Simulation summary

According to DFT-PBEsol, gamma-CuBr [F-43m] has a mean linear expansion coefficient α at 300 K of 10.87 ×10⁻⁶ K⁻¹, a Grüneisen parameter at 300 K of 0.979, a CP(T = 300 K) of 48.78 J/(mol K) and an entropy (298.15 K) of 88.28 J/(mol K). Experiment gives it a linear thermal expansion coefficient of 19 10⁻⁶/K (293 to 423 K), a heat capacity of 54.8 J/(mol K) (300 K) and a standard entropy of 96.1 J/(mol K) (cubic, 298 K).
At the a learned potential, harmonic, on a structure that the potential relaxed and DFT didn't level, TiSnTe [P4/nmm] shows an upper edge divided by lower edge of the lowest-frequency gap in the phonon spectrum computed with a machine-learning force field (1 without a gap) of 1.12, a ZPE (MLIP) of 27.0 meV per atom and a MLIP vibrational entropy S_vib at 298 K of 109.2 J/(mol K).
At the a learned potential, harmonic, at constant volume, on a structure that the potential relaxed and DFT didn't level, GdIrBe2H2 [R-3m] (element: H) shows a constant-volume heat capacity CV at 298 K (MLIP, harmonic approximation) of 93.0 J/(mol K).
At the PBEsol, harmonic, at constant volume level, Hf2MoGe2 [P4/mbm, #127] (element: Ge) shows an isochoric heat capacity at T = 298 K from harmonic lattice dynamics (DFT-PBEsol) of 117.0 J/(mol K).
According to a learned potential, harmonic, at constant volume, on a structure that the potential relaxed and DFT didn't, KCoTe2 [P-3m1] (element: Te) has a constant-volume heat capacity CV at 298 K (MLIP, harmonic approximation) of 95.6 J/(mol K).
According to a learned potential, harmonic, on a structure that the potential relaxed and DFT didn't, LiLa2SbO6 [R-3] has an upper edge divided by lower edge of the lowest-frequency gap in the phonon spectrum computed with a machine-learning force field (1 without a gap) of 1.25, a ZPE (MLIP) of 62.6 meV per atom and a MLIP vibrational entropy S_vib at 298 K of 217 J/(mol K).
At the DFT-PBEsol level, Mg3As2 [C2/m] shows a mean linear expansion coefficient α at 300 K of 16.50 ×10⁻⁶ K⁻¹, a Grüneisen parameter at 300 K of 1.527, a CP(T = 300 K) of 118.45 J/(mol K) and an entropy (298.15 K) of 159.30 J/(mol K).
At the r2SCAN, harmonic, at constant volume level, Sc2Au [Pnma, #62] (element: Au) shows a CV(298 K) from r2SCAN harmonic phonons of 71.1 J/(mol K).
At the PET-OMAD-S (machine-learned potential) level, In2AlSb3 [P3m1, #156] shows a lowest zone-center optical phonon frequency (negative if imaginary) of 35.71 1/cm, a mean linear expansion coefficient α at 300 K of 8.451 ×10⁻⁶ K⁻¹, a Grüneisen parameter at 300 K of 0.944, a CP(T = 300 K) of 143.58 J/(mol K) and an entropy (298.15 K) of 242.34 J/(mol K).
At the a learned potential, harmonic, at constant volume, on a structure that the potential relaxed and DFT didn't level, SnIr2Se2S [Pm, #6] (element: Sn) shows a constant-volume heat capacity CV at 298 K (MLIP, harmonic approximation) of 138.0 J/(mol K).
According to PBEsol+DMFT at 600 K with a fixed double counting, Ti5VSb2 [P-4m2, #115] (double counting: fixed, kelvin: 600) has a DMFT magnetic-ion character of the band-edge states (lesser of the two edge values, 0 if there is no gap or a broad band defines it) of 0.0 % and an electronic heat capacity coefficient by DMFT of 51.2 mJ/(mol K²).
At the PET-MAD, harmonic, on a structure that the potential relaxed and DFT didn't level, MgPtAl2 [Cmcm] (element: Pt) shows an upper edge divided by lower edge of the lowest-frequency gap in the phonon spectrum computed with a machine-learning force field (1 without a gap) of 1.08, a ZPE (MLIP) of 37.2 meV per atom, a MLIP vibrational entropy S_vib at 298 K of 118.4 J/(mol K), a MLIP-predicted mean platinum phonon frequency of 106 1/cm, a mean force constant ⟨F⟩ of platinum calculated with a machine-learning interatomic potential of 159 N/m and a MLIP-predicted per-axis RMS thermal displacement of Pt atoms at 0 K of 0.0314 angstrom.
At the PET-OMAD-S (machine-learned potential) level, zinc-blende SnGe shows a CP(T = 300 K) of 47.70 J/(mol K) and an entropy (298.15 K) of 79.34 J/(mol K).
At the PBEsol, harmonic, at constant volume level, Ba2Fe(CN)6 [P-3, #147] shows an isochoric heat capacity at T = 298 K from harmonic lattice dynamics (DFT-PBEsol) of 262 J/(mol K).
According to self-consistent phonons (a learned potential corrected by r2SCAN, on DFT's structure as the potential relaxed it when warm), KCdSb [P6_3/mmc, #194] (temperature: 600) has a SCPH lowest static phonon frequency of the superlattice at 600 K with an interatomic potential corrected to the r2SCAN level of 21 1/cm, a static frequency of the softest cell-doubling mode at 600 K (SCPH, r2SCAN-corrected potential) of 21 1/cm, a static frequency of the lowest Γ-point optical phonon at 600 K from SCPH with an r2SCAN-corrected potential of 31 1/cm, a vibrational anharmonicity σ at 600 K calculated by SCPH with an r2SCAN-corrected machine-learning force field of 0.36, a vibrational free energy at 600 K from SCPH with an r2SCAN-corrected potential of -246.9 meV per atom and a lattice vibrational entropy at T = 600 K (SCPH, ML force field corrected to r2SCAN) of 194.1 J/(mol K).
At the r2SCAN, harmonic, at constant volume level, W2Te3O15 [P2/c, #13] shows a CV(298 K) from r2SCAN harmonic phonons of 360 J/(mol K).
According to PBEsol, harmonic, Zr2Cu [I4/mmm, #139] has an upper bound over lower bound of the lowest phononic bandgap from DFT-PBEsol (taken as 1 without a gap) of 1, a ZPE (PBEsol) of 25.3 meV per atom and a PBEsol vibrational entropy S_vib at 298 K of 114.3 J/(mol K).
According to DFT-PBEsol, chalcopyrite AgAlS2 has a mean linear expansion coefficient α at 300 K of 4.482 ×10⁻⁶ K⁻¹, a Grüneisen parameter at 300 K of 0.569, a CP(T = 300 K) of 87.92 J/(mol K) and an entropy (298.15 K) of 124.64 J/(mol K).
According to r2SCAN+rVV10, harmonic, ZnBe2Br6 [Pmm2, #25] has a ratio of the frequencies just above and just below the lowest phonon gap in r2SCAN (1 for a gapless spectrum) of 1.1, a zero-point energy EZP from r2SCAN phonons of 36.2 meV per atom, a r2SCAN vibrational entropy at 298 K of 318.6 J/(mol K) and a CV(298 K) from r2SCAN harmonic phonons of 202.5 J/(mol K).
At the DFT-PBE level, rock-salt KBr (at 6 GPa) shows a CP(T = 300 K) of 48.96 J/(mol K) and an entropy (298.15 K) of 82.66 J/(mol K). Measurements on KBr (Fm-3m) at ambient pressure find a heat capacity of 52.3 J/(mol K) (298 K). Measurements on KBr (cubic, Fm-3m) at ambient pressure find a standard entropy of 95.9 J/(mol K) (298 K).
At the PBEsol, harmonic level, Cr2O3 [R-3c] shows an upper bound over lower bound of the lowest phononic bandgap from DFT-PBEsol (taken as 1 without a gap) of 1.1, a ZPE (PBEsol) of 75.5 meV per atom and a PBEsol vibrational entropy S_vib at 298 K of 72.5 J/(mol K). Experiment gives it a standard entropy of 81.15 J/(mol K) (corundum, 298 K).
At the r2SCAN+rVV10, harmonic level, CsCuMgTe2 [I-4m2, #119] (element: Cu) shows a ratio of the frequencies just above and just below the lowest phonon gap in r2SCAN (1 for a gapless spectrum) of 1.13, a zero-point energy EZP from r2SCAN phonons of 20.9 meV per atom, a r2SCAN vibrational entropy at 298 K of 230.5 J/(mol K), an average vibrational frequency of Cu (r2SCAN) of 77 1/cm, an average spring constant of copper atoms at the r2SCAN level with a dispersion correction of 24 N/m and an RMS displacement of Cu along one axis at 0 K (r2SCAN) of 0.0622 angstrom.
At the a learned potential, harmonic, at constant volume, on a structure that the potential relaxed and DFT didn't level, YNi5H [P3m1] (element: H) shows a constant-volume heat capacity CV at 298 K (MLIP, harmonic approximation) of 141.4 J/(mol K).
According to r2SCAN, harmonic, at constant volume, LiOH [I4_1/acd, #142] has a CV(298 K) from r2SCAN harmonic phonons of 45.0 J/(mol K). When LiOH (P4/nmm) is measured, the heat capacity is 11.9 cal/(mol K) (298 K).